Simulation summary

DFT-PBEsol run on stishovite (silicon dioxide), at 8 GPa finished: elastic constant C13 = 207.7 GPa, elastic constant C33 = 759.4 GPa, elastic constant C44 = 255.4 GPa, Poisson's ratio (Hill average) = 0.228, longitudinal speed of sound in a polycrystal = 12.00 km/s, transverse speed of sound in a polycrystal = 7.120 km/s [experimental value: SiO2 (P42/mnm) at ambient pressure: Poisson's ratio 0.204 (ultrasonic sound velocities); SiO2 (stishovite (rutile structure), P42/mnm) at ambient pressure: C13 203 GPa (298 K), C33 776 GPa (298 K), C44 252 GPa (298 K); SiO2 (stishovite, P42/mnm) at ambient pressure: longitudinal speed of sound 11.78 km/s (polycrystal, 298 K, ultrasonic interferometry), transverse speed of sound 7.12 km/s (polycrystal, 298 K, ultrasonic interferometry)]
DFT-PBE run on beta1-ZnPd finished: elastic constant C13 = 128.5 GPa, elastic constant C33 = 160.6 GPa, elastic constant C44 = 76.57 GPa, Poisson's ratio (Hill average) = 0.345, longitudinal speed of sound in a polycrystal = 4.572 km/s, transverse speed of sound in a polycrystal = 2.225 km/s
PW91 run on ScSe (scandium monoselenide) [P6₃/mmc] finished: elastic constant C13 = 67.46 GPa, elastic constant C33 = 145.5 GPa, elastic constant C44 = 70.89 GPa, Poisson's ratio (Hill average) = 0.252, longitudinal speed of sound in a polycrystal = 5.456 km/s, transverse speed of sound in a polycrystal = 3.144 km/s
DFT-PBEsol run on Al₂NiRh [P4/mmm] finished: elastic constant C13 = 161.8 GPa, elastic constant C33 = 245.4 GPa, elastic constant C44 = 123.1 GPa, Drude plasma energy (mean over directions) = 5.331 eV, Drude plasma energy (in the basal plane) = 5.375 eV, Drude plasma energy (along c) = 5.241 eV
DFT-PBEsol run on Ga₂Sc₂YN₅ [R3̄m] finished: elastic constant C13 = 102.1 GPa, elastic constant C33 = 396.2 GPa, elastic constant C44 = 80.10 GPa, Poisson's ratio (Hill average) = 0.308, longitudinal speed of sound in a polycrystal = 7.452 km/s, transverse speed of sound in a polycrystal = 3.927 km/s
DFT-PBEsol run on Ti₂NiRh [P4/mmm] finished: elastic constant C13 = 169.1 GPa, elastic constant C33 = 238.2 GPa, elastic constant C44 = 55.34 GPa, Poisson's ratio (Hill average) = 0.381, longitudinal speed of sound in a polycrystal = 5.772 km/s, transverse speed of sound in a polycrystal = 2.535 km/s
DFT-PBEsol run on NiCuAl2 [P4/mmm] finished: elastic constant C13 = 132.0 GPa, elastic constant C33 = 182.6 GPa, elastic constant C44 = 117.7 GPa, Poisson's ratio (Hill average) = 0.302, longitudinal speed of sound in a polycrystal = 6.401 km/s, transverse speed of sound in a polycrystal = 3.411 km/s
DFT-PBEsol run on TiMo2 [I4/mmm] finished: elastic constant C13 = 128.3 GPa, elastic constant C33 = 344.2 GPa, elastic constant C44 = 73.69 GPa, Poisson's ratio (Hill average) = 0.305, longitudinal speed of sound in a polycrystal = 6.235 km/s, transverse speed of sound in a polycrystal = 3.305 km/s
DFT-r2SCAN run on NbVMo [I4mm] finished: elastic constant C13 = 147.8 GPa, elastic constant C33 = 319.8 GPa, elastic constant C44 = 5.53 GPa, Poisson's ratio (Hill average) = 0.445, longitudinal speed of sound in a polycrystal = 5.281 km/s, transverse speed of sound in a polycrystal = 1.657 km/s [experimental value: NbVMo (alloy, Im-3m): Poisson's ratio 0.375 (Hill average of constants from in-situ neutron diffraction)]
DFT-PBEsol run on hcp ruthenium metal [P6₃/mmc], at 1.5 GPa finished: elastic constant C13 = 197.7 GPa, elastic constant C33 = 714.9 GPa, elastic constant C44 = 208.9 GPa, Poisson's ratio (Hill average) = 0.246, longitudinal speed of sound in a polycrystal = 7.146 km/s, transverse speed of sound in a polycrystal = 4.146 km/s [experimental value: Ru (P63/mmc) at ambient pressure: C44 189.1 GPa, longitudinal speed of sound 6530 m/s, or 6.53 km/s, transverse speed of sound 3668 m/s, or 3.668 km/s (polycrystal, 293 K); Ru (hcp, P63/mmc) at ambient pressure: C13 168 GPa (300 K), Poisson's ratio 0.25 (298 K, annealed); Ru (hexagonal, P63/mmc) at ambient pressure: C33 640.5 GPa (single crystal, 293 K, ultrasonic)]
DFT-PBEsol run on ZnMg₂O₃ [I4/mmm], (001) in-plane biaxial strain of +1.5% finished: elastic constant C13 = 110.8 GPa, elastic constant C33 = 302.7 GPa, elastic constant C44 = 121.4 GPa, energy relative to the unstrained cell = 3.330 meV/atom, mean in-plane stress, positive in tension = 4.101 GPa, Poisson's ratio (Hill average) = 0.237
DFT-PBEsol run on AlRu₂Nb [P4/mmm] finished: elastic constant C13 = 166.3 GPa, elastic constant C33 = 416.1 GPa, elastic constant C44 = 123.7 GPa, Drude plasma energy (mean over directions) = 3.214 eV, Drude plasma energy (in the basal plane) = 2.675 eV, Drude plasma energy (along c) = 4.084 eV
DFT-PBEsol run on GaAl2AsSb2 [I-4m2] finished: elastic constant C13 = 43.42 GPa, elastic constant C33 = 85.91 GPa, elastic constant C44 = 41.04 GPa, Poisson's ratio (Hill average) = 0.265, Vickers hardness (empirical estimate) = 4.908 GPa, longitudinal speed of sound in a polycrystal = 4.725 km/s
DFT-r2SCAN run on PdSiGe [I4̄m2] finished: elastic constant C13 = 90.40 GPa, elastic constant C33 = 140.1 GPa, elastic constant C44 = 1.02 GPa, Poisson's ratio (Hill average) = 0.469, longitudinal speed of sound in a polycrystal = 4.199 km/s, transverse speed of sound in a polycrystal = 1.006 km/s
DFT-PBEsol run on MoAs [I41md] finished: elastic constant C13 = 151.2 GPa, elastic constant C33 = 260.7 GPa, elastic constant C44 = 82.51 GPa, Poisson's ratio (Hill average) = 0.307, longitudinal speed of sound in a polycrystal = 6.038 km/s, transverse speed of sound in a polycrystal = 3.185 km/s
DFT-PBEsol run on ZrHfCSi [P4/mmm] finished: elastic constant C13 = 59.26 GPa, elastic constant C33 = 356.4 GPa, elastic constant C44 = 66.34 GPa, Poisson's ratio (Hill average) = 0.253, longitudinal speed of sound in a polycrystal = 5.920 km/s, transverse speed of sound in a polycrystal = 3.405 km/s
DFT-PBEsol run on anatase TiO2 [I41/amd], at 2.5 GPa finished: elastic constant C13 = 154.4 GPa, elastic constant C33 = 194.3 GPa, elastic constant C44 = 43.97 GPa, Poisson's ratio (Hill average) = 0.366, longitudinal speed of sound in a polycrystal = 8.340 km/s, transverse speed of sound in a polycrystal = 3.833 km/s [experimental value: TiO2 (P42/mnm) at ambient pressure: transverse speed of sound 5.14 km/s (Voigt-Reuss-Hill average of measured elastic constants); TiO2 (phase not stated) at ambient pressure: Poisson's ratio 0.28 (polycrystal, 298 K); TiO2 (rutile, P42/mnm) at ambient pressure: longitudinal speed of sound 9.21 km/s]
DFT-PBEsol run on Al₂InP₂As [I4̄m2] finished: elastic constant C13 = 57.68 GPa, elastic constant C33 = 108.2 GPa, elastic constant C44 = 50.51 GPa, Poisson's ratio (Hill average) = 0.280, Vickers hardness (empirical estimate) = 5.846 GPa, longitudinal speed of sound in a polycrystal = 5.845 km/s
DFT-PBEsol run on CuIr₃ [P6̄m2] finished: elastic constant C13 = 193.8 GPa, elastic constant C33 = 495.5 GPa, elastic constant C44 = 92.09 GPa, Drude plasma energy (mean over directions) = 6.655 eV, Drude plasma energy (in the basal plane) = 7.277 eV, Drude plasma energy (along c) = 5.191 eV
DFT-PBEsol run on nickeline (NiAs) [P63/mmc], at 4 GPa finished: elastic constant C13 = 127.8 GPa, elastic constant C33 = 266.7 GPa, elastic constant C44 = 73.29 GPa, Poisson's ratio (Hill average) = 0.353, longitudinal speed of sound in a polycrystal = 5.511 km/s, transverse speed of sound in a polycrystal = 2.629 km/s
DFT-PBEsol run on ZrWC2 [P-6m2] finished: elastic constant C13 = 163.4 GPa, elastic constant C33 = 628.3 GPa, elastic constant C44 = 124.2 GPa, Drude plasma energy (mean over directions) = 3.477 eV, Drude plasma energy (in the basal plane) = 2.872 eV, Drude plasma energy (along c) = 4.448 eV
DFT-PBEsol run on AlInP₂ [P3m1], (0001) in-plane biaxial strain of -4.5% finished: elastic constant C13 = 57.68 GPa, elastic constant C33 = 189.3 GPa, elastic constant C44 = 26.46 GPa, energy relative to the unstrained cell = 49.88 meV/atom, mean in-plane stress, positive in tension = -8.147 GPa, Poisson's ratio (Hill average) = 0.333
DFT-PBEsol run on AlGaP₂ [P4̄m2], (001) in-plane biaxial strain of +1% finished: elastic constant C13 = 61.54 GPa, elastic constant C33 = 123.1 GPa, elastic constant C44 = 62.87 GPa, energy relative to the unstrained cell = 1.481 meV/atom, Poisson's ratio (Hill average) = 0.253, longitudinal speed of sound in a polycrystal = 6.780 km/s
DFT-r2SCAN run on ZrHfGeSi [P4/mmm] finished: elastic constant C13 = 42.46 GPa, elastic constant C33 = 273.3 GPa, elastic constant C44 = 30.39 GPa, Poisson's ratio (Hill average) = 0.304, longitudinal speed of sound in a polycrystal = 4.949 km/s, transverse speed of sound in a polycrystal = 2.624 km/s